Within DFT-r2SCAN, hexagonal perovskite H$_3$MgRb [P6$_3$/mmc] (300 K) is found to have a lattice thermal conductivity (a) of 6.6 W/(m K), a lattice thermal conductivity (b) of 6.6 W/(m K) and a lattice thermal conductivity (c) of 6.8 W/(m K).
Within PBEsol+DMFT, the (001) surface of K2NiF4 [I4/mmm] (13.0 Å film) (remark: not the ground state) is found to have a largest lasting moment of a d shell in the paramagnet of 1.930 μB and a largest instantaneous moment of a d shell of 1.948 μB.
Within DFT-r2SCAN, BaSO4 [I41/amd] is found to have a density of 4.48 g/cm³, an energy above competing phases of 38 meV/atom and a cohesive energy of 5.14 eV/atom. Experiment gives BaSO4 (Pnma) a density of 4.49 g/cm³ (298 K) and a cohesive energy of 2929 kJ/mol (298 K, enthalpy of atomisation at 298.15 K).
Within DFT-r2SCAN, orthorhombic CaGa$_2$MgPt [Imm2] is found to have a reflectance (450 nm) of 54 %, a reflectance (550 nm) of 62 %, a reflectance (633 nm) of 64 % and a reflectance (650 nm) of 63 %.
orthorhombic CaGe [Cmcm] was studied in DFT-r2SCAN, where its resistivity times mean free path along worst axis equals 52.7 ×10⁻¹⁶ Ω m².
trigonal BaBr$_6$TlU [P-31c] was studied in r²SCAN+U shifted to the HSE06 gap, where its refractive index at long wavelengths equals 1.82, its electronic permittivity equals 3.30, its refractive index at 589 nm equals 1.88, its birefringence at long wavelengths equals 0.041, its birefringence at 589 nm equals 0.045 and its Abbe number equals 15.
Within r²SCAN shifted to the HSE06 gap, Sr2SiO4 [P21/m] is found to have a refractive index at long wavelengths of 1.72, an electronic permittivity of 2.97, a refractive index at 589 nm of 1.74, a birefringence at long wavelengths of 0.022, a birefringence at 589 nm of 0.022 and a Abbe number of 58. Experimentally, Sr2SiO4 (P21/c) has a refractive index of 1.756 (at 589 nm, greatest principal value, immersion).
Within r²SCAN with spin–orbit coupling, orthorhombic CoCuNi$_{14}$ [Amm2] is found to have an orbital moments (spins along b, Co) of 0.070 μB, an orbital moments (spins along b, Cu) of 0.002 μB, an orbital moments (spins along c, Co) of 0.075 μB and an orbital moments (spins along c, Cu) of 0.003 μB.
LiMnIrH6 [F-43m] was studied in DFT-HSE06, where its computed least direct gap equals 4.19 eV and its computed band gap with spin-orbit coupling equals 3.58 eV.
orthorhombic HNaO$_4$SiZn [P2$_1$2$_1$2$_1$] (300 K) was studied in DFT-r2SCAN, where its frequency below which heat is carried in 100 nm grains (50%) equals 62 cm-1 and its frequency below which heat is carried in 100 nm grains (90%) equals 131 cm-1.
Within DFT-r2SCAN, triclinic O$_{12}$Sc$_2$Se$_4$Sr [P-1] is found to have a shear modulus of 22.6 GPa, a Young's modulus of 58.3 GPa, a Poisson ratio of 0.29, a density of 3.95 g/cm³, a hydrostatic bulk modulus of 41.9 GPa and a universal anisotropy index of 2.1.
orthorhombic CNiO$_3$ [Pnma] was studied in r²SCAN+U, where its volume equals 9.3 Å³ per atom. In the lab, CNiO3 (R-3c) shows a volume of 8.98 Å³/atom (diffraction).
Within DFT-r2SCAN, monoclinic In$_3$Si$_2$Y$_2$ [C2/m] is found to have an interband ε2 (3 eV) of 18 and an interband ε2 (5 eV) of 7.3.
A nitrogen dopant on an oxygen site paired with hydrogen in an interstitial position in monoclinic GaInO$_4$Zn [P2/m] (alloy in an ordered configuration) was studied in PBE0 (remark: N_O–H_i(+5) may not be converged; N_O(+4) may not be converged), where its binding energy (positive if they attract) (N_O(+4) + H_i(+1) → N_O–H_i(+5)) equals -1.48 eV.
the monoclinic LaP$_3$Si (102) surface [P2$_1$/c] (outermost layer La, subsurface P, from the bulk band edges) was studied in DFT-HSE06, where its surface electron affinity equals 3.49 eV.
B2 YRh [Pm-3m] was studied in DFT-r2SCAN, where its shear modulus equals 35 GPa and its Young's modulus equals 96 GPa.
Within DFT-r2SCAN, monoclinic Ba$_2$CuH$_6$O$_6$ [P2$_1$/c] is found to have a rms displacement along one axis at 298 K (Ba) of 0.098 Å, a rms displacement along one axis at 298 K (Cu) of 0.099 Å, a rms displacement along one axis at 298 K (O) of 0.118 Å and a rms displacement along one axis at 298 K (H) of 0.163 Å.
Within r²SCAN+rVV10, monoclinic AgCd$_2$InS$_4$ [Cm] is found to have a rms displacement at 298 K (Ag, a) of 0.215 Å, a rms displacement at 298 K (Ag, b) of 0.213 Å, a rms displacement at 298 K (Ag, c) of 0.216 Å, a rms displacement at 298 K (Cd, a) of 0.162 Å, a rms displacement at 298 K (Cd, b) of 0.146 Å and a rms displacement at 298 K (Cd, c) of 0.158 Å.
stranskiite (As$_2$CuO$_8$Zn$_2$) was studied in DFT-r2SCAN, where its rms displacement along one axis at 0 K (Cu) equals 0.042 Å, its rms displacement along one axis at 0 K (Zn) equals 0.044 Å, its rms displacement along one axis at 0 K (As) equals 0.035 Å and its rms displacement along one axis at 0 K (O) equals 0.058 Å.
A gallium vacancy defect in orthorhombic GaNOZn [Pca2$_1$] was studied in r²SCAN with HSE06 band edges (remark: further charges may be stable), where its emission width at 300 K (electron capture at charge +3) equals 0.55 eV.
Within r²SCAN-L, L12 Cu$_3$Pd [Pm-3m] is found to have a volume of 12.7 Å³ per atom. In experiments on it, the volume is 12.56 Å³/atom (diffraction).
Within DFT-PBEsol, Si substituting for As in ScZr2As [Cmcm] (1 in 6) is found to have a substitution energy of 0.90 eV.
Within DFT (LDA), Rb2InAsBr6 [R-3, #148] is found to have a volume of 32.8 Å³ per atom.
Within DFT-r2SCAN, ZrRhCuGa [F-43m] is found to have a formation energy of -0.57 eV per atom.
Within r²SCAN with HSE06 band edges, a zirconium dopant on a lanthanum site in H-BLaO$_3$ [P2$_1$/m] (in the growth regime where the defect forms most readily) (remark: further charges may be stable) is found to have a formation energy with Fermi level at valence band top (charge +1) of -2.53 eV, a formation energy with Fermi level at valence band top (charge 0) of 2.35 eV, a formation energy with Fermi level at valence band top (charge -1) of 7.73 eV, a formation energy with Fermi level at valence band top (charge -2) of 13.43 eV and a formation energy with Fermi level at valence band top (charge -3) of 18.73 eV.
rhombohedral Ag$_{15}$Y$_2$Zn$_2$ [R-3m] was studied in DFT-r2SCAN, where its mean Bader basin volume (Y) equals 18.2 Å³, its mean Bader basin volume (Ag) equals 19.4 Å³ and its mean Bader basin volume (Zn) equals 17.4 Å³.
orthorhombic Cd$_3$Lu [Cmcm] was studied in DFT-r2SCAN, where its electrons per atom (filled shells, Lu 5d) equals 2.9, its band centre from the Fermi level (filled shells, Lu 5d) equals -1.88 eV, its electrons per atom (filled shells, Lu 4f) equals 14, its band centre from the Fermi level (filled shells, Lu 4f) equals -5.51 eV, its electrons per atom (filled shells, Cd 4d) equals 10 and its band centre from the Fermi level (filled shells, Cd 4d) equals -9.19 eV.
monoclinic Al$_{14}$Mg$_3$O$_{24}$ [Cm] was studied in DFT-r2SCAN, where its elastic constant (C46) equals -31.0 GPa.
monoclinic As$_4$HfNiPd$_3$Ti$_2$ [Pm] was studied in DFT-r2SCAN, where its plasma frequency equals 0.87 eV, its rms Fermi velocity equals 1.78 ×10⁵ m/s, its resistivity times mean free path equals 131 ×10⁻¹⁶ Ω m², its lowest plasma frequency equals 0.65 eV, its highest plasma frequency equals 0.97 eV and its resistivity times mean free path along best axis equals 103 ×10⁻¹⁶ Ω m².
orthorhombic CoIrRhTi [Pmmm] was studied in DFT-r2SCAN, where its field gradient Vzz (Ti) equals 1.48 ×10²¹ V/m², its field gradient's asymmetry (Ti) equals 0.10, its quadrupole coupling size (Ti) equals 8.85 MHz, its highest NQR line (Ti) equals 1.90 MHz and its field gradient Vzz (Co) equals 1.94 ×10²¹ V/m².
Within r²SCAN+rVV10 with HSE06 band edges, a sulfur dopant on an oxygen site in monoclinic C$_9$H$_7$NO$_4$Zn [C2/c] (8f site, fractional coordinates 0.21, 0.01, 0.3) is found to have a zero phonon line (electron capture at charge +1) of 3.78 eV, a relaxation energy (electron capture at charge +1) of 1.09 eV, a mean phonon energy (electron capture at charge +1) of 64 meV, a classical barrier to nonradiative capture (electron capture at charge +1) of 1.67 eV, an emission peak if radiative (electron capture at charge +1) of 2.69 eV and an emission width at 300 K (electron capture at charge +1) of 0.67 eV.
Within DFT-r2SCAN, triclinic AsNP$_6$Pt$_4$ [P1] is found to have a volume of 15.3 Å³ per atom.